DFT results

According to r2SCAN meta-GGA, NdTm3S6 [P21/m] has a shear modulus of 47 GPa and a Young's modulus of 120 GPa.
According to r2SCAN meta-GGA, MoPtRh6 [P4/mmm] has a plasma frequency of 6.04 eV, a rms Fermi velocity of 4.39 ×10⁵ m/s, a resistivity times mean free path of 6.46 ×10⁻¹⁶ Ω m², a lowest plasma frequency of 5.46 eV, a highest plasma frequency of 6.31 eV and a resistivity times mean free path along best axis of 5.96 ×10⁻¹⁶ Ω m².
According to r²SCAN+rVV10 with HSE06 band edges, hexagonal BN(0001) deposited on B4C(010) has a valence offset (film less substrate) of -0.90 eV and a conduction offset (film less substrate) of 0.83 eV.
According to SevenNet-l3i5 (machine-learned potential), a neutral vacant arsenic site (Va_As) (site 3 of 4) in Al3As4In4Sb3 [Imm2] (28-atom cell, from the pure elements) has a formation energy of 1.8 eV.
Experimentally, FeAl (Pm-3m) has a volume of 12.32 Å³/atom (diffraction). At the MACE-MPA-0 (machine-learned potential) level, iron monoaluminide (FeAl) [Pnma] shows a volume of 13 Å³/atom.
According to r²SCAN+rVV10, BaCuErSe3 [Cmcm] (at 600 K) has a frequency below which heat is carried in 100 nm grains (50%) of 46 cm-1 and a frequency below which heat is carried in 100 nm grains (90%) of 109 cm-1.
At the r²SCAN+U and HSE06 level, Co3O8Zn2 [P63mc] shows an elastic constant (C11) of 341 GPa, an elastic constant (C12) of 136 GPa, an elastic constant (C13) of 119 GPa, an elastic constant (C33) of 225 GPa and an elastic constant (C44) of 45.2 GPa.
According to r2SCAN meta-GGA, GaGe2Pt7 [I4/mmm] has a formation energy of -0.4 eV/atom.
At the r²SCAN with HSE06 band edges level, a native lutetium interstitial (Lu_i) in lutetium disilicate (Lu2Si2O7) [C2/m] (remark: further charges may be stable) shows a unpaired electrons (charge +3) of 0.00, a unpaired electrons (charge +2) of 1 and a unpaired electrons (charge +1) of 0.00.
According to dielectric-dependent PBE0, amorphous Ca0.9B0.1O1.05 on GaN (remark: a learned potential made the glass) has a calculated insulator gap of 5.20 eV.
At the r2SCAN meta-GGA level, FeMn2N2 [I4/mmm] shows a volume of 10 Å³/atom.
At the r2SCAN meta-GGA level, Nb3Ru [P4/mmm] shows a shear modulus of 84.2 GPa, a Young's modulus of 224 GPa, a Poisson ratio of 0.33, a density of 9.44 g/cm³, a hydrostatic bulk modulus of 215 GPa and a universal anisotropy index of 0.66.
According to r2SCAN meta-GGA, La2NbO5 [I4/m] has a field gradient Vzz (La) of 9.09 ×10²¹ V/m², a field gradient's asymmetry (La) of 0.18, a quadrupole coupling size (La) of 45.3 MHz, a highest NQR line (La) of 9.67 MHz, a field gradient Vzz (Nb) of 34.4 ×10²¹ V/m² and a field gradient's asymmetry (Nb) of 0.00.
According to r2SCAN meta-GGA, AuZn2 [Cmcm] has a formation energy of -0.2 eV/atom.
According to r2SCAN meta-GGA, Hf3NbRu2 [P4/mmm] has a unscreened plasma energy of free electrons of 4.85 eV, a least unscreened plasma energy over polarisations of 3.91 eV, a lowest plasmon of 15.30 eV, a plasmonic quality −ε1/ε2 at 633 nm of 0.01, a sunlight absorbed by an opaque piece of 41 % and a daylight through a 10 nm film of 21 %.
At the r²SCAN+rVV10 level, SrF2(111) grown on InP(111)A, fit 3 shows a work of separation of 0.756 J/m², a shortest distance across of 2.30 Å and an interface dipole of -0.817 eV.
According to r2SCAN meta-GGA, YSc2MgGa4 [R-3m] has a states at the Fermi level of 0.50 per eV per atom.
At the r2SCAN meta-GGA level, Ca5CdPb3 [P63/mcm] shows a wavelength (dip in reflectance) of 620 nm and a reflectance (dip in reflectance) of 47 %.
At the DFT (PBEsol) level, CaIr2Zr [P4/mmm] (-4.5% biaxial strain in the (001) plane, other dimensions held) shows a lowest optical phonon at the zone centre (negative if imaginary) of 97.80 cm⁻¹.
According to r2SCAN meta-GGA, O6Sr2TaZr [C2/m] has a net magnetic moment of 0.0 μB/atom.
According to PBEsol+DMFT, Au4Ni [I4/m] has a largest lasting moment of a d shell in the paramagnet of 0.460 μB, a largest instantaneous moment of a d shell of 1.010 μB and a mass enhancement of the quasiparticles of 2.182.
At the r²SCAN+rVV10 level, C5H12CuN2O4 [P-1] shows a bulk over shear modulus of 2.27, a longitudinal sound speed of 3.72 km/s, a transverse sound speed of 1.96 km/s, a mean sound speed of 2.19 km/s, a Debye temperature of 323 K and a minimum lattice thermal conductivity of 1.0 W/(m K).
According to HISS, GePb2SSe2 [Imm2] has a mean electron effective mass of 0.17 m_e.
At the HSE06, on the structure from r²SCAN+rVV10, of the electrons alone, at long wavelengths level, AsHgPSe2W [P3m1] shows a birefringence in HSE06 of 1.176 and a refractive index in HSE06 of 3.669.
According to r²SCAN+rVV10, Ca3Cu2Mg2Sb4 [P-3m1] has a field gradient Vzz (Mg) of 0.31 ×10²¹ V/m², a field gradient's asymmetry (Mg) of 0.00, a quadrupole coupling size (Mg) of 1.48 MHz, a highest NQR line (Mg) of 0.443 MHz, a field gradient Vzz (Cu) of 5.91 ×10²¹ V/m² and a field gradient's asymmetry (Cu) of 0.00.
According to r²SCAN+rVV10, Cs2Ni2RhS4 [Fmmm] has an electrons per atom (filled shells, Cs 5p) of 6.0, a band centre from the Fermi level (filled shells, Cs 5p) of -9.24 eV, an electrons per atom (filled shells, Ni 3d) of 8.7, a band centre from the Fermi level (filled shells, Ni 3d) of -2.08 eV, an electrons per atom (filled shells, Rh 4d) of 8.0 and a band centre from the Fermi level (filled shells, Rh 4d) of -2.61 eV.
At the r2SCAN meta-GGA level, monoclinic lanthanum orthotantalate (at 600 K) shows a cubic forces at classical thermal displacements percent of harmonic of 20, a four phonon percent of heat carrying phonons scattering of 15 and a tunnelling percent of conductivity of 43.
According to HSE06 hybrid DFT, LaRbSe3Zn [Cmcm] has a calculated least direct gap of 3.00 eV and a calculated band gap with spin-orbit coupling of 2.92 eV.
At the r²SCAN+U+rVV10 level, WF5 [C2/c] shows an electrons per atom (filled shells, W 5d) of 2.9, a band centre from the valence band top (filled shells, W 5d) of -5.51 eV, an electrons per atom (filled shells, F 2p) of 5.5 and a band centre from the valence band top (filled shells, F 2p) of -4.93 eV.
At the DFT (PBEsol) level, PdGeTe [F-43m] shows a density of states within about 0.2 eV of the Fermi level of 0.207 states/eV per atom, a mean Fermi velocity of 5.471 10⁵ m/s, a shear modulus (Hill average) of 23.52 GPa, a Young's modulus (Hill average) of 65.28 GPa, an elastic constant C11 of 136.8 GPa and an elastic constant C12 of 76.93 GPa.
According to r2SCAN meta-GGA, the Pd2Ti(0 0 1) surface [I4/mmm] (8.6 Å film) has a mean distance to the nearest neighbour of 2.663 Å, a distance between the film's outermost nuclei of 7.050 Å and a shortest distance between two atoms of 2.641 Å.
At the HSE06 + spin-orbit coupling level, Hf2N4Zr [Cmcm] shows a undoped carriers of each sign (600 K) of 7e+16 per cm³ and a undoped carriers of each sign (900 K) of 1.3e+18 per cm³.